First-principles data

crystal; space group; system; expt.; theory; result
CsBaBi; P63/mmc; -; -; HSE06; calculated min. direct gap 0.93 eV
KBeF3 (potassium trifluoroberyllate); Pm-3m, #221; -; -; HSE06; calculated min. direct gap 10.76 eV
NaH2SI; Pmma, #51; -; -; HSE06+D3; "calculated min. direct gap 5.05 eV; D_calc 2.72 g/cm3; energy above the convex hull of competing phases 36 meV per atom"
CsSnBr3 (cesium tin bromide); P212121, #19; spin-paired calculation; -; HSEsol; "calculated min. direct gap 1.95 eV; D_calc 4.22 g/cm3"
Bi4O7; Pna21, #33; -; Bi4O7 (P-1): band gap = 1.89 eV (optical gap quoted from earlier work); HSE06; "calculated min. direct gap 2.31 eV; calculated energy gap including spin-orbit interaction 2.21 eV"
Cs5AuSe2; P4/nmm; -; -; HSE06; calculated min. direct gap 2.47 eV
KNaIn2Po4; P4/mcc; -; -; HSE06; calculated min. direct gap 0.94 eV
Li2MgCl4; Cmc21, #36; -; -; PBEsol; calculated min. direct gap 5.39 eV
RbMnBr4; R-3, #148; -; -; PBE; calculated min. direct gap 1.08 eV
Ca2SnI6; P-3m1; -; -; HSE06; calculated min. direct gap 2.84 eV
Ag2ZnGeS4; I-42m, #121; -; band gap = 2.5 eV (tetragonal); HSE06; calculated min. direct gap 1.72 eV
NaAlF4 (sodium tetrafluoroaluminate); Cmcm, #63; -; -; HSE06; calculated min. direct gap 9.19 eV